Calculated properties

At the hybrid DFT (HSE06) level, IGZO (space group R3m) (-1.5% (11-20) biaxial strain) shows a calculated smallest valence-to-conduction band gap at the same k-point of 3.013 eV. In the lab, unstrained InGaZnO4 (R-3m) shows a band gap of 3.27 eV (powder, optical gap).

According to DFT (r2SCAN), CsAcSSe (space group R3m) has a calculated smallest valence-to-conduction band gap at the same k-point of 3.188 eV.

At the DFT-PBEsol level, CdPb₄S₄Se (space group R3m) (+1.5% uniaxial deformation along [11-20]) shows a calculated smallest valence-to-conduction band gap at the same k-point of 0.347 eV.

At the rVV10 level, Bi₃S₃O₂ (space group I4/mmm) shows a calculated smallest valence-to-conduction band gap at the same k-point of 0.378 eV.

According to DSH, alpha-carbon tetrafluoride has a calculated smallest valence-to-conduction band gap at the same k-point of 17.62 eV.

According to hybrid DFT (HSE06), SrYAuS₃ (space group P2₁/m) has a calculated smallest valence-to-conduction band gap at the same k-point of 1.032 eV.

At the hybrid DFT (HSE06) level, 2H-barium nickelate (space group P6₃/mmc) (+1.5% (10-10) biaxial strain) shows a calculated smallest valence-to-conduction band gap at the same k-point of 3.194 eV.

According to DFT-PBEsol, Ba₂SrCl₆ (space group P-62m) (under +3% shear between [1-100] and [0001]) has a calculated smallest valence-to-conduction band gap at the same k-point of 4.197 eV.

At the DFT (LDA) level, Ba₃PbW₂O₆F₈ (space group P1) shows a calculated smallest valence-to-conduction band gap at the same k-point of 3.559 eV.

At the hybrid DFT (HSE06) level, K₂InI₅ (space group C2) shows a calculated smallest valence-to-conduction band gap at the same k-point of 2.973 eV.

According to rev-vdW-DF2, tungsten disulfide (space group P-6m2) (+1.5% (0001) biaxial strain, out-of-plane dimension fixed) has a calculated smallest valence-to-conduction band gap at the same k-point of 1.632 eV. Experimentally, unstrained WS2 (P63/mmc) has a smallest direct gap of 1.97 eV (spectroscopic ellipsometry).

At the hybrid DFT (HSE06) level, AgBSe₂ (space group I-42d) shows a calculated smallest valence-to-conduction band gap at the same k-point of 2.624 eV.

At the CAM-B3LYP level, X2-yttrium orthosilicate (+1.5% (010) biaxial strain, out-of-plane dimension fixed) shows a calculated smallest valence-to-conduction band gap at the same k-point of 9.547 eV. When unstrained Y2SiO5 (C2/c) is measured, the optical gap is 6.69 eV (8 K).

At the GW (G0W0 from HSE06) level, SrO2 (space group Cmcm) (+1.5% uniaxial strain along [001]) shows a calculated smallest valence-to-conduction band gap at the same k-point of 6.248 eV.

At the r2SCAN0 level, zirconium molybdate (space group P-3m1) (3 GPa) shows a calculated smallest valence-to-conduction band gap at the same k-point of 5.585 eV.

According to rMGGAC, BaCu₂GeS₃Se (space group P1) has a calculated smallest valence-to-conduction band gap at the same k-point of 0.976 eV.

According to hybrid DFT (HSE06), ordered Sn₀.₃Ge₀.₄Si₀.₃ (space group Imm2) has a calculated smallest valence-to-conduction band gap at the same k-point of 0.675 eV.

According to DFT (r2SCAN), the (100) ordered Rb₀.₂K₀.₈F surface (space group C2/m) (11.0 Å thick film) has a calculated smallest valence-to-conduction band gap at the same k-point of 4.905 eV.

According to QSGW, titanium orthosilicate (space group Cmmm) has a calculated smallest valence-to-conduction band gap at the same k-point of 3.857 eV.

According to DFT (r2SCAN), SnPb₂TeO₄Br₂ (space group Amm2) has a calculated smallest valence-to-conduction band gap at the same k-point of 2.011 eV.

According to PBEsol+D3(BJ), tetragonal magnesium fluoride has a calculated smallest valence-to-conduction band gap at the same k-point of 6.731 eV. Measurements on it find an optical gap of 11.8 eV (single crystal, approximate one-photon absorption edge).

According to DFT (LDA), carbon diselenide (space group P4₂/mnm) has a calculated smallest valence-to-conduction band gap at the same k-point of 2.371 eV.

At the GLLB-SC level, AsNO (space group Cc) (in the unit cell of PNO) shows a calculated smallest valence-to-conduction band gap at the same k-point of 5.738 eV.

According to DFT (LDA), delta-GaSe (space group P63mc) has a calculated smallest valence-to-conduction band gap at the same k-point of 0.819 eV. Experimentally, GaSe (P63mc) has a band gap of 2.3 eV (film, 3 layers, 77 K, scanning tunnelling spectroscopy).